DFT results

Within DFT (r2SCAN), orthorhombic Co2Rh3Pd (space group Cmcm) is found to have a site-projected magnetic moment of Pd of 0.35 μB.
rhombohedral GdI (space group R-3m) was studied in r2SCAN+rVV10, where its site-projected magnetic moment of Gd equals 7.38 μB.
tetragonal RaAc2Mn2O7 (space group I4/mmm) was studied in r2SCAN+U, where its site-projected magnetic moment of Mn equals 3.56 μB.
Within r2SCAN+rVV10, NaPu3Br8 (space group R-3m) is found to have a site-projected magnetic moment of Pu of 5.30 μB.
orthorhombic GdWB4 (space group Pbam) was studied in DFT (r2SCAN), where its site-projected magnetic moment of Gd equals 6.96 μB.
Within r2SCAN+U, triclinic K2CoCr4O14·2H2O (space group P-1) is found to have a site-projected magnetic moment of Co of 2.60 μB.
orthorhombic NiMnNp2S5 (space group Cmc2_1) was studied in DFT (r2SCAN), where its site-projected magnetic moment of Ni equals -1.01 μB and its site-projected magnetic moment of Mn equals 4.23 μB.
Within r2SCAN+rVV10, trigonal TaNiTe2 (space group P3m1) is found to have a site-projected magnetic moment of Ni of 0.09 μB and a site-projected magnetic moment of Ta of 0.27 μB.
monoclinic Ba8IrPt2In (space group P2/m) was studied in DFT (r2SCAN), where its site-projected magnetic moment of In equals 0.07 μB.
Within DFT (r2SCAN), monoclinic Cr2V4Se9 (space group C2/c) is found to have a site-projected magnetic moment of Cr of 3.01 μB.
cubic Fe3Si (space group Pm-3n) was studied in DFT (r2SCAN), where its site-projected magnetic moment of Fe equals 2.64 μB and its site-projected magnetic moment of Si equals -0.13 μB. As measured, Fe3Si (Fm-3m) has an ordered moment of 2.4 μB (for Fe).
Within DFT (r2SCAN), cubic TiMnIr2 (space group Fm-3m) is found to have a site-projected magnetic moment of Ti of 0.13 μB, a site-projected magnetic moment of Mn of 3.94 μB and a site-projected magnetic moment of Ir of 0.39 μB.